DFT results

According to r2SCAN+rVV10, TlCuCl₂F (Cmme, No. 67) has a formation enthalpy of -1.25 eV/atom.

At the VASP (PBEsol with hybrid band edges) level, Ge_(1−x)Si_x (x = 45%) co-doped with 10^19.5 cm⁻³ Ga and 10^20 cm⁻³ Sn and grown at 900 °C shows a log10 of the p-type carrier density in 1/cm³ of 19.50, an acceptor level measured from the valence-band edge of 0.0239 eV, a log10 of the compensating charge density in e/cm³ of 12.68 and a supersaturation of the dopant of -0.207 eV.

Measurements on unstrained TaCo2Al (Fm-3m) find an ordered moment of 0.75 μB (for Co). According to r2SCAN, TaCo2Al (P4/mmm) (on the lattice of TaRu2Al) has a density of states within about 0.2 eV of the Fermi energy of 0.349 states/eV per atom, a mean Fermi speed of 4.248 10⁵ m/s, a spin polarization ratio near the Fermi energy of 69.81 % and a maximum spin magnetic moment on a single atom of 1.292 Bohr magnetons.

At the r2SCAN level, LiMgCoH₆ (P4/nmm, No. 129) shows a net spin moment of 0.00 μ_B/atom.

At the phonons alone in PBEsol, at 300 K level, LiAu₃ (I4/mmm, No. 139) shows an electron λ_mfp(300 K) of 26.1 nm.

At the PET-OMat-S (machine-learned potential) level, LiBGeO₄ (I4̄, No. 82) ((001) in-plane biaxial strain of -0.8%) shows a lattice thermal conductivity at 300 K, averaged over x, y and z of 18.71 W m-1 K-1, a phonon thermal conductivity perpendicular to the c-axis at 300 K of 18.06 W m-1 K-1, a phonon thermal conductivity along the c-axis at 300 K of 20.03 W m-1 K-1 and a lattice thermal conductivity (κ_xx + κ_yy + κ_zz)/3 at 300 K with one isotope per element of 19.49 W m-1 K-1.

According to PBEsol, a (112̄0) slab of ordered Zr₀.₅Ti₀.₅N (R3̄m, No. 166) (7.8 Å thick) has an electron work function of 2.82 eV.

Experiment gives Ru (P63/mmc) at ambient pressure a Young's modulus of 412 GPa (approximate). Experiment gives Ru (hcp, P63/mmc) at ambient pressure a C11 of 562.6 GPa and a C12 of 187.8 GPa. Experiment gives Ru (hexagonal, P63/mmc) at ambient pressure a shear modulus of 170 GPa (293 K). At the PBEsol level, Ru (at a pressure of 6 GPa) shows a density of states within about 0.2 eV of the Fermi energy of 0.746 states/eV per atom, a mean Fermi speed of 7.155 10⁵ m/s, a VRH shear modulus G of 226.5 GPa, a polycrystalline Young's modulus (Hill) of 566.8 GPa, a stiffness matrix element C11 of 673.5 GPa and a stiffness matrix element C12 of 231.7 GPa.

At the r2SCAN+rVV10 level, Rb₃In₈ (I4/mmm, No. 139) shows a net spin moment of 0.00 μ_B/atom.

According to r2SCAN, RbNaSiO₃ (Cc, No. 9) has a ρ of 3.38 g/cm3 and a cohesive energy per atom of 5.00 eV/atom.

According to a learned potential, quasi-harmonic to first order, on a structure that the potential relaxed and DFT didn't, Zr₅Sn₃ (P6₃/mcm, No. 193) has an orientationally averaged coefficient of linear thermal expansion α at 300 K from a machine-learned interatomic potential of 8.0 ppm/°C, a mean linear thermal expansion coefficient from 300 to 1000 K predicted by a machine-learning potential of 8.3 ppm/°C, a MLIP-predicted mode-averaged Gruneisen parameter at T = 300 K of 1.55, a thermal pressure coefficient at 300 K from a machine-learning potential of 2.74 MPa/K, an a-axis CTE at 300 K (MLIP) of 6.2 ppm/°C and a MLIP-predicted axial thermal expansion coefficient α_b at 300 K of 6.2 ppm/°C.

According to r2SCAN+rVV10, CaAuP (P6₃/mmc, No. 194) has a net spin moment of 0.00 μ_B/atom.

According to r2SCAN, GdBiNb₂O₈ (C2, No. 5) has a ρ of 7.27 g/cm3, an E_hull (compound itself excluded from the hull) of 9 meV/atom and a cohesive energy per atom of 6.34 eV/atom.

At the PBEsol level, ScHgH (P4/nmm) shows a formation enthalpy of -0.60 eV/atom.

At the r2SCAN+rVV10 level, BaAgSb (P63/mmc) shows a formation enthalpy of -0.93 eV/atom.

According to HSEsol, CsCa₄P₃ (P4/mmm, No. 123) has a cell volume per atom of 33.4 Å^3/atom.

Measurements on GaSe (phase not stated) find a band gap of 2.05 eV (298 K). At the HSE06+D3 level, GaSe (C2/m, No. 12) shows a computed bandgap of 2.38 eV.

At the r2SCAN level, Ba₂NiH₅ (Pmn2₁, No. 31) shows a largest atomic magnetic moment of 0.68 Bohr magnetons, a magnetisation μ_0M of 0.00 T and a FM stabilisation energy against the most favourable competing order of -21 meV per magnetic atom.

At the isotropic Eliashberg theory in r2SCAN level, Ir₃Be₂Si (P3̄m1, No. 164) shows an isotropic Eliashberg T_c (r2SCAN) of 0.0 K.

At the PBEsol level, ZnCdSb₂O₇ (Imma, No. 74) shows a ρ of 6.691 g/cm3, an avg. NN distance r_NN of 2.021 Å, a cell parameter a of 7.150 Å, a b of 7.241 Å, a cell parameter along the c axis of 10.22 Å and a mean bond length between the Sb site and its 6 nearest neighbours of 1.968 Å.

According to PBEsol, Li₅Pt₃Sb₃ (I4̄m2, No. 119) has a ρ of 9.05 g/cm3 and a Fermi-level density of states of 0.35 per eV per atom.

According to r2SCAN, BaWON₂ (P3₁, No. 144) has a cell volume per atom of 14.0 Å^3/atom.

At the r2SCAN level, Rh₂Pd₂Be₃Al (P4/mmm, No. 123) shows a ρ of 8.44 g/cm3, an E_hull (compound itself excluded from the hull) of 79 meV/atom, a cohesive energy per atom of 4.97 eV/atom and a Fermi-level density of states of 0.25 per eV per atom.

According to r2SCAN+rVV10, Na₂CuSb (Cmcm, No. 63) has a cell volume per atom of 23.9 Å^3/atom.

At the PBEsol level, ordered ThSb₀.₅As₀.₅ (R3̄m, No. 166) shows a ρ(300 K) for 8 nm × 8 nm wire of 42.7 uOhm cm.

At the PBEsol, quasi-harmonic to first order level, Ti₃ReB₆ (Amm2, No. 38) shows an average linear thermal expansion coefficient at 300 K (PBEsol) of 5.7 ppm/°C, a mean linear CTE (300–1000 K, PBEsol) of 7.5 ppm/°C and a Grüneisen γ (PBEsol, 300 K) of 1.60.

At the r2SCAN+D4 level, NbTeICl₂ (P2/c, No. 13) shows a formation enthalpy of -1.03 eV/atom.

In experiments on SiO2 (P3121) at ambient pressure, the volume is 12.56 Å³/atom (diffraction). At the PET-OMAD-S (machine-learned potential) level, alpha-quartz SiO2 (P3121) (at 2 GPa) shows a cell volume per atom of 12.2 Å^3/atom.

According to rev-vdW-DF2, PbSnNF (Pmm2, No. 25) has a cell volume per atom of 18.9 Å^3/atom.

At the r2SCAN level, In3PTe2 (R3m) shows a net spin moment of 0.00 μ_B/atom.

At the r2SCAN level, ZrNbC₂ (P3̄m1, No. 164) (remark: without LO-TO splitting) shows a highest phonon wavenumber at q = 0 (without LO–TO splitting) of 627 cm-1.

At the LDA level, CsSb₂Se₄ (P1̄, No. 2) shows a m_h* (harmonic average over directions) of 0.584 m0.